Formula  Space group  Case  Functional  Volume [Å³/atom]  experimental value
Al6TaNb  P4/mmm  -  MS-PBEl  16  -
Al2Ni6Tm3  Im-3m  -  DFT-r2SCAN  15  -
CuNiSrSi2  I-4m2  -  DFT-r2SCAN  17  -
ZnCa2Sr2  I4/mmm  -  DFT-r2SCAN  40  -
Ho2ReO5  I4/m  -  DFT-r2SCAN  13  -
SmCu2Ge2  I4/mmm  -  DFT-r2SCAN  17  -
InGe3N5  Pm  -  DFT-r2SCAN  13  -
Ti3FeBiBa3O12  R3m  -  r2SCAN+U  13  -
RuNb5  P4/mmm  [100] axis strained uniaxially by +1.6%  rVV10  18  -
Be2C  Fm-3m  -  DFT-r2SCAN  7  volume = 6.77 Å³/atom (diffraction)
cubic KCdF3  Pm-3m  -  DFT-r2SCAN  17  KCdF3 (Pnma): volume = 16.13 Å³/atom (diffraction)
GaPd5Si  P4/mmm  -  DFT-r2SCAN  15  -